First-principles data

| Formula | Space group | Case | experiment | Method | Remark | Result |
|---|---|---|---|---|---|---|
| La3Rh2Ir7 | R-3m | - | - | r²SCAN | - | ρ × λ (worst axis) 16.7 ×10⁻¹⁶ Ω m² |
| Y3MgAl | Cmcm | - | - | r²SCAN | - | EFG V_zz (Mg) -0.09 ×10²¹ V/m²; EFG asymmetry parameter η at the Mg site 0.62; Mg NQCC (absolute value) 0.447 MHz; highest Mg NQR frequency 0.126 MHz; EFG V_zz (Al) -0.08 ×10²¹ V/m²; EFG asymmetry parameter η at the Al site 0.32 |
| HfSi on top of Si(111), with segregated Al | - | - | - | r²SCAN with HSE06 band edges | this method failed its lab check | barrier height Φ_Bn 0.64 eV; barrier height Φ_Bp 0.47 eV |
| Ta3Fe2Si | Cmcm | - | - | r²SCAN | the magnetic order is undecided | highest magnetic moment on any atom 1.94 Bohr magnetons; magnetisation μ_0M 0.00 T; magnitude of the spin polarization at the Fermi level 0.00 %; energy advantage of parallel spin alignment over the best alternative arrangement -4 meV per magnetic atom |
| K2Sc9Te10 | P-3m1 | - | - | r²SCAN+rVV10 | - | energy per unit area required to peel a layer from the bulk 33.5 meV/Å²; E_exf (no vdW term) 28.1 meV/Å² |
| α-magnesium bismuthide | - | - | Mg3Bi2 (amorphous): optical gap 0.42 eV (film, annealed at 200 K, 40.4 at.% Bi, optical absorption) | vdW-DF3-opt2 | - | computed band gap 0.00 eV |
| MgGa2Te4 | R-3m | - | - | r²SCAN+rVV10 shifted to the HSE06 gap | - | computed blueshift of the absorption onset from the bandgap 0.65 eV; direct absorption onset at α = 10 μm⁻¹ 2.47 eV; direct-transition absorption coefficient α(589 nm) 3.1 per μm; ideal solar cell efficiency for a 0.5 μm thick absorber with direct absorption only 13.6 % |
| Al2O3 | P63/mmc | - | Al2O3 (phase not stated): shear modulus 163.4 GPa; Al2O3 (rhombohedral, R-3c): Young's modulus 400 GPa (ceramic, 293 K) | r²SCAN | - | Voigt–Reuss–Hill shear modulus 120.6 GPa; VRH-averaged elastic modulus E 309.5 GPa; stiffness matrix element C11 401.8 GPa; stiffness matrix element C12 245.2 GPa; stiffness matrix element C13 109.7 GPa |
| BaSeO4 (barium selenate) | Pnma | (210)-oriented surface | - | r²SCAN | - | surface ionization potential (IP) 7.56 eV |
| Hf2MoCd | P4/mmm | - | - | r²SCAN | - | DOS near E_F (about ±0.2 eV) 0.685 states/eV per atom; mean Fermi velocity ⟨v_F⟩ 3.942 10⁵ m/s; Voigt–Reuss–Hill shear modulus 50.74 GPa; VRH-averaged elastic modulus E 133.9 GPa; stiffness matrix element C11 215.3 GPa; stiffness matrix element C12 98.45 GPa |
| MgGa2 | Cmmm | - | - | r²SCAN | - | mean atoms-in-molecules (AIM) charge on Mg 1.55 e; mean atoms-in-molecules (AIM) charge on Ga -0.77 e |
| Zr5Sb | Cmmm | - | - | r²SCAN | - | interband part of Im ε(ω) at a photon energy of 0.5 eV 88; interband part of Im ε(ω) at a photon energy of 0.75 eV 63; interband part of Im ε(ω) at a photon energy of 1 eV 46; interband part of Im ε(ω) at a photon energy of 1.25 eV 36; interband part of Im ε(ω) at a photon energy of 1.5 eV 25; interband part of Im ε(ω) at a photon energy of 2 eV 18 |
| YCr4Cm3O12 | Pm | - | - | HSE | - | computed smallest direct gap 4.37 eV; computed band gap including spin-orbit coupling 4.14 eV |
| Li2BaMg2Ge2 | R-3m | - | - | r²SCAN | - | interband part of Im ε(ω) at a photon energy of 3 eV 17; interband part of Im ε(ω) at a photon energy of 5 eV 6.2 |
| TlLuTe2 | R-3m | - | - | r²SCAN+SOC | The undoped crystal's own electrons and holes change the coefficient by 10 μV/K or more up to 10¹⁸ per cm³ at 900 K, and the second set's often at heavier doping and lower temperature too. Those values hang on the gap, and on giving electrons and holes the same relaxation time. r2SCAN usually makes a gap too narrow. HSE06 gives these bands a gap of 0.79 eV | σ_a/τ (undoped, 600 K) 0.018 ×10¹⁸ per Ω m s; σ_a/τ (undoped, 900 K) 0.23 ×10¹⁸ per Ω m s; σ_cc/τ at zero doping and T = 600 K 0.019 ×10¹⁸ per Ω m s; σ_cc/τ at zero doping and T = 900 K 0.24 ×10¹⁸ per Ω m s |
| AuSnIrS3 | Cmcm | (001)-oriented surface, outermost layer a half-occupied layer of AuSnS, subsurface S | - | r²SCAN | - | directionally averaged tensile surface stress 0.2 N/m |
| Lu3Cu3Ga8 | Immm | - | - | r²SCAN | - | mean atoms-in-molecules (AIM) charge on Lu 1.56 e; mean atoms-in-molecules (AIM) charge on Cu -0.34 e; mean atoms-in-molecules (AIM) charge on Ga -0.46 e |
| Cu2Al2SeS3 | C2 | - | - | HSE | - | computed smallest direct gap 2.86 eV |
| Zr2Fe3Ni | R-3m | - | - | SevenNet-l3i5 (machine-learned potential) | not the ground state; without LO-TO splitting | highest optical phonon frequency at Γ 293 cm^-1 |
| Cs3RbTl2F9 | P-3m1 | - | - | r²SCAN | - | total DOS at the Fermi energy calculated with SOC 0.12 per eV per atom |
| Rb2CeU2Se6 | C2/m | - | - | r²SCAN+rVV10 | - | hole effective mass along b 2.4 m₀; m_h* along a 7.1 m₀ |
| Cu3AlTe4 | P-43m | - | - | r²SCAN | - | copper 3d occupation number per atom 9.7; copper 3d band centre (filled states only, Fermi level at zero) -2.72 eV; aluminum 3p occupation number per atom 2.1; tellurium 5s occupation number per atom 1.8; tellurium 5s band centre (filled states only, Fermi level at zero) -11.22 eV; tellurium 5p occupation number per atom 4.5 |
| Mo(110) on BaSi2O5(100), lattice match 2 | - | - | - | r²SCAN+rVV10 | this method failed a lab check: work of separation | work of separation 0.473 J/m² |
| Al5C3N | P63mc | - | - | r²SCAN+SOC | The undoped crystal's own electrons and holes change the coefficient by 10 μV/K or more up to 10¹⁸ per cm³ at 900 K, and the second set's often at heavier doping and lower temperature too. Those values hang on the gap, and on giving electrons and holes the same relaxation time. r2SCAN usually makes a gap too narrow. HSE06 gives these bands a gap of 1.62 eV | S (undoped, τ ∝ 1/DOS, 600 K) -938 uV/K; S (undoped, τ ∝ 1/DOS, 900 K) -629 uV/K |
| Y2O3 (yttrium oxide) | Pbcn | - | Y2O3 (cubic, Ia-3): formation enthalpy -455.4 kcal/mol (298 K) | SevenNet-0 (machine-learned potential) | - | enthalpy of formation -3.53 eV atom⁻¹ |
| In3S4 | R-3m | - | - | anisotropic Eliashberg theory in PBEsol | - | anisotropic Eliashberg T_c 1.3 K |
| ordered Si0.4Ge0.6 | R3m | - | Si0.4Ge0.6 (alloy, amorphous): optical gap 1.41 eV (film, hydrogenated alloy) | TM | - | computed band gap 0.49 eV |
| CaCl2-type platinum dioxide | - | -3% uniaxial strain along [001] | PtO2 (P-3m1): band gap 1.3 eV (film, optical) | DFT-LDA | - | computed band gap 0.59 eV |
| CsKGeSe2S | C2/m | - | - | r²SCAN+rVV10 shifted to the HSE06 gap | - | RI at 589 nm (along b) 2.12; index of refraction at 4° to the a-axis for a wavelength of 589 nm 2.17; n(589 nm) nearly ⊥ ab 2.26 |
| rock-salt PbSe | Fm-3m | - | shear modulus 25.3 GPa (rock salt, ultrasonic sound velocity), Young's modulus 65.2 GPa (300 K, from measured sound speeds, ultrasonic pulse-echo), Poisson's ratio 0.28, density 8.1 g/cm³ (clausthalite, 288 K), bulk modulus 54.1 GPa (298 K) | r²SCAN+rVV10 | - | G-modulus 30.5 GPa; Young's modulus of elasticity 77.2 GPa; lateral contraction ratio ν 0.26; mass density 8.21 g/cm3; bulk modulus B 54.4 GPa; universal elastic anisotropy index 2.2 |
| Ba2YAlTe5 | Cmc21 | - | - | HSE | - | computed smallest direct gap 1.81 eV |
| buetschliite (K2Ca(CO3)2) | - | - | bulk modulus 48.8 GPa (single crystal, 298 K, single-crystal synchrotron XRD in helium to 6 GPa) | r²SCAN, Reuss's bound at 300 K | - | bulk modulus K 42 GPa |